Computed values

L21 Pd2ZrSn by DFT (r2SCAN) → ε2^inter(0.5 eV) 15, ε2^inter(0.75 eV) 13, ε2^inter(1 eV) 17, ε2^inter(1.25 eV) 22, ε2^inter(1.5 eV) 19, ε2^inter(2 eV) 15
Y3NiBS7 (P63) by HSE06, on the structure from r2SCAN, of the electrons alone, at long wavelengths → index of refraction (n) 2.577, n_max − n_min 0.051
NaTl(SO4)2 (C2/m) by DFT (r2SCAN) → splitting of the top two valence bands 0.12 eV
BaAgSb (P63/mmc), Sn_Sb, in the growth that favours it most by r2SCAN+rVV10 with HSE06 band edges → energy of formation for net charge 0 with the electron chemical potential at the VBM 0.27 eV, energy of formation for net charge -1 with the electron chemical potential at the VBM 0.28 eV
InBAl2Sb4 (I-4) by hybrid DFT (HSE06) → V/N 27 Å³ per atom
GaAs0.625P0.375/AlAs0.6875P0.3125 heterostructure grown on AlAs0.6875P0.3125(001) by HSE06 + spin-orbit coupling → band offset CBM(AlAs0.6875P0.3125) − CBM(GaAs0.625P0.375) -0.304 eV, band offset VBM(GaAs0.625P0.375) − VBM(AlAs0.6875P0.3125) 0.574 eV, computed band gap Eg of GaAs0.625P0.375 1.738 eV, computed band gap Eg of AlAs0.6875P0.3125 2.008 eV
Ag2HgGeTe3Se (Cm), electrons by HSE06 + spin-orbit coupling → absolute Seebeck coefficient S(T = 300 K) at doping level N = 1e+18 cm⁻³ -216 μV/K, absolute Seebeck coefficient S(T = 300 K) at doping level N = 1e+19 cm⁻³ -103 μV/K, absolute Seebeck coefficient S(T = 300 K) at doping level N = 1e+20 cm⁻³ -56 μV/K
PtAg4Au (P4/mmm) by DFT (r2SCAN) → ρλ figure of merit along the worst transport axis 13.3 ×10⁻¹⁶ Ω m²
LaPdMnGe2 (I-4m2), +2% biaxial strain in the (110) plane by DFT (LDA) → total magnetic moment per atom 0.7 μ_B/atom
(100)-oriented Fe7Si surface (I4/mmm), 9.8 Å film by PET-OMat-S (machine-learned potential) → E_surf 2.4 J m-2
Ca2RhGe2 (C2/m) by DFT (r2SCAN) → bulk modulus B0 68 GPa
Pd5Sn (Pmmn) by BLYP → D(E) averaged from about 0.4 eV below to about 0.4 eV above EF 0.722 states/eV per atom
NbO on GaN(0001) by r2SCAN with HSE06 band edges (remark: this method failed its lab check) → Ec − EF at the interface -0.34 eV, EF − Ev at the interface 3.50 eV
Cr3C2 (chrome carbide) (Pnma) by DFT (r2SCAN) → site magnetic moment (max.) 1.64 Bohr magnetons, spontaneous magnetization 0.00 T, abs(P(EF)) 0.00 %, FM stabilisation energy against the most favourable competing order -50 meV per magnetic atom
Sn4SI6 (C2/m) by r2SCAN+rVV10 → elastic constant C46 0.4 GPa
RbCu2VS4 (Ama2), on the r2SCAN structure by r2SCANh → computed bandgap energy 2.0 eV [experiment: band gap 1.45 eV (optical measurement)]